| Formula | Symmetry | Theory | Result | measured |
|---|---|---|---|---|
| Sr-Ni-In compound SrNi$_{4}$In | #216 | DFT (r2SCAN) | shear modulus 41.0 GPa; modulus of elasticity 110 GPa; Poisson's ratio ν 0.34; density 8.02 g/cm3; bulk modulus (K) 113 GPa; elastic anisotropy index Aᵁ 0.11 | - |
| CsSmO2 | No. 194 | DFT (r2SCAN) | shear modulus 39.7 GPa; modulus of elasticity 102 GPa; Poisson's ratio ν 0.29; density 6.70 g/cm3; bulk modulus (K) 79.5 GPa; elastic anisotropy index Aᵁ 1.6 | - |
| zinc hafnium nitride (ZnHf$_{4}$N$_{3}$) | #194 | DFT (r2SCAN) | shear modulus 116 GPa; modulus of elasticity 291 GPa | - |
| RaBa(O$_{2}$)$_{2}$ | #65 | r²SCAN+rVV10 | shear modulus 40 GPa; modulus of elasticity 102 GPa | - |
| Fe4Rh | I4/m | DFT (r2SCAN) | shear modulus 77.2 GPa; modulus of elasticity 204 GPa; Poisson's ratio ν 0.32; density 8.75 g/cm3; bulk modulus (K) 192 GPa; elastic anisotropy index Aᵁ 0.60 | - |
| CaWO4 | P2/c | DFT (r2SCAN) | shear modulus 36.1 GPa; modulus of elasticity 94.7 GPa; Poisson's ratio ν 0.31; density 6.27 g/cm3; bulk modulus (K) 63.2 GPa; elastic anisotropy index Aᵁ 5.4 | CaWO4 (I41/a): shear modulus = 37 GPa, Young's modulus = 96 GPa; CaWO4 (scheelite, I41/a): density = 6.01 g/cm³, bulk modulus = 74 GPa (powder, ADXRD in diamond-anvil cell); CaWO4 (tetragonal, I41/a): Poisson's ratio = 0.31 (293 K, Hill average of measured adiabatic single-crystal elastic constants) |
| sodium arsenide | #225 | DFT (r2SCAN) | shear modulus 15.5 GPa; modulus of elasticity 39.1 GPa; Poisson's ratio ν 0.26; density 2.70 g/cm3; bulk modulus (K) 27.5 GPa; elastic anisotropy index Aᵁ 5.1 | Na3As (P63/mmc): density = 2.36 g/cm³; Na3As (α, P63/mmc): bulk modulus = 24.5 GPa |
| lanthanum platinum germanide (LaPtGe) | #109 | DFT (r2SCAN) | shear modulus 33 GPa; modulus of elasticity 90 GPa | - |
| Sc-Hf-Rh compound Sc$_{3}$HfRh$_{4}$ | #166 | DFT (r2SCAN) | shear modulus 26.8 GPa; modulus of elasticity 76.1 GPa; Poisson's ratio ν 0.42; density 8.97 g/cm3; bulk modulus (K) 159 GPa; elastic anisotropy index Aᵁ 7.0 | - |
| PtSbS | #198 | DFT (r2SCAN) | shear modulus 38.5 GPa; modulus of elasticity 103 GPa; Poisson's ratio ν 0.34; density 9.52 g/cm3; bulk modulus (K) 109 GPa; elastic anisotropy index Aᵁ 0.05 | - |
| ytterbium osmium germanide (Yb$_{4}$Os$_{7}$Ge$_{6}$) | #229 | DFT (r2SCAN) | shear modulus 96 GPa; modulus of elasticity 244 GPa | - |
| magnesium boron nitride | #176 | DFT (r2SCAN) | shear modulus 95.9 GPa; modulus of elasticity 235 GPa; Poisson's ratio ν 0.22; density 2.96 g/cm3; bulk modulus (K) 140 GPa; elastic anisotropy index Aᵁ 0.37 | Mg3BN3 (tetragonal, high-pressure phase): density = 2.75 g/cm³ |
| La10Si3Sb3 | P-62m | DFT (r2SCAN) | shear modulus 28.6 GPa; modulus of elasticity 72.6 GPa; Poisson's ratio ν 0.27; density 6.00 g/cm3; bulk modulus (K) 51.7 GPa; elastic anisotropy index Aᵁ 0.07 | - |
| hafnium tin oxide (HfSn$_{6}$O$_{8}$) | #148 | DFT (r2SCAN) | shear modulus 30 GPa; modulus of elasticity 70 GPa | - |
| Lu2Mo4O15 | P21/c | DFT (r2SCAN) | shear modulus 32 GPa; modulus of elasticity 79 GPa | - |
| Y-Sc-Al compound Y$_{6}$ScAl$_{2}$ | #12 | DFT (r2SCAN) | shear modulus 27.0 GPa; modulus of elasticity 68.4 GPa; Poisson's ratio ν 0.27; density 4.16 g/cm3; bulk modulus (K) 49.2 GPa; elastic anisotropy index Aᵁ 1.4 | - |
| Mg-Pt-In compound Mg$_{2}$Pt$_{9}$In | #123 | DFT (r2SCAN) | shear modulus 79.6 GPa; modulus of elasticity 212 GPa; Poisson's ratio ν 0.33; density 17.1 g/cm3; bulk modulus (K) 211 GPa; elastic anisotropy index Aᵁ 0.47 | - |
| C4H5DyN2O7S | No. 14 | r²SCAN+rVV10 | shear modulus 20.9 GPa; modulus of elasticity 54.0 GPa; Poisson's ratio ν 0.29; density 3.18 g/cm3; bulk modulus (K) 41.5 GPa; elastic anisotropy index Aᵁ 2.4 | - |
| HfP$_{2}$O$_{6}$F$_{2}$ | #164 | r²SCAN+rVV10 | shear modulus 33.9 GPa; modulus of elasticity 78.7 GPa; Poisson's ratio ν 0.16; density 4.26 g/cm3; bulk modulus (K) 17.2 GPa; elastic anisotropy index Aᵁ 7.3 | - |
| BaCuGa | P213 | DFT (r2SCAN) | shear modulus 19.9 GPa; modulus of elasticity 52.0 GPa; Poisson's ratio ν 0.31; density 5.84 g/cm3; bulk modulus (K) 45.6 GPa; elastic anisotropy index Aᵁ 0.05 | - |
| calcium bismuth gallium oxide (Ca$_{2}$BiGaO$_{6}$) | #14 | DFT (r2SCAN) | shear modulus 74.9 GPa; modulus of elasticity 193 GPa; Poisson's ratio ν 0.29; density 6.21 g/cm3; bulk modulus (K) 153 GPa; elastic anisotropy index Aᵁ 0.15 | - |
| Li2H3IO6 | Cm | r²SCAN+D4 | shear modulus 26 GPa; modulus of elasticity 68 GPa | - |
| NbCo2Rh | P4/mmm | DFT (r2SCAN) | shear modulus 103 GPa; modulus of elasticity 265 GPa; Poisson's ratio ν 0.29; density 10 g/cm3; bulk modulus (K) 204 GPa; elastic anisotropy index Aᵁ 1.5 | - |
| Li2PtGa | F-43m | DFT (r2SCAN) | shear modulus 35.8 GPa; modulus of elasticity 95.0 GPa; Poisson's ratio ν 0.33; density 8.51 g/cm3; bulk modulus (K) 92.3 GPa; elastic anisotropy index Aᵁ 3.5 | - |